Simulation summary

MnHfO3 in R-3, No. 148 by r²SCAN+U shifted to the HSE06 gap => real part of the refractive index at 589 nm with the electric field perpendicular to c 2.07, refractive index along the c axis at 589 nm 2.00
Zr2PtSe3STe2 in Cm, No. 8 by r²SCAN+D3(BJ) (remark: doubtful) => electron band mass 1.67 m₀
pyrite-type nickel disulphide in Pa-3, No. 205 by PBE0 => V/N 15.8 Å³/atom; vs experiment: volume 15.24 Å³/atom (135 K, diffraction)
KBrF4 in I4/mcm, Cs substituting for K, 1 in 4 by hybrid DFT (HSE06) => substitution energy E_sub 0.09 eV
Ga2O3 in C2/m, S migration by the vacancy mechanism, β-phase, on O's site, paired with a vacancy of O, charge +2 by DFT (r2SCAN) => E_m along [0 1 0] 2.04 eV, highest transition-state energy among solute hops 1.23 eV, upper bound to the energy barrier for 2D migration in the (1 0 0) plane 2.84 eV, upper bound to the energy barrier for migration in three dimensions 3.22 eV
Nb12Zn3Sn in Pmmm, No. 47 by DFT (r2SCAN) => density of states at the Fermi level with spin-orbit coupling 1.06 per eV per atom
RbGaH2AsO4F3 in C2/c, electrons by HSE06 + SOC => peak thermoelectric power factor per relaxation time at room temperature 3.0 ×10¹⁰ W/(m K² s), peak thermoelectric power factor per relaxation time at 600 K 8.3 ×10¹⁰ W/(m K² s), peak thermoelectric power factor per relaxation time at 900 K 15 ×10¹⁰ W/(m K² s)
VCr2C in Cmcm, No. 63, dilute Si dopant by DFT (r2SCAN) (remark: it replaces V) => solution energy at the solubility limit 0.75 eV, volume change -0.6 Å³ per solute atom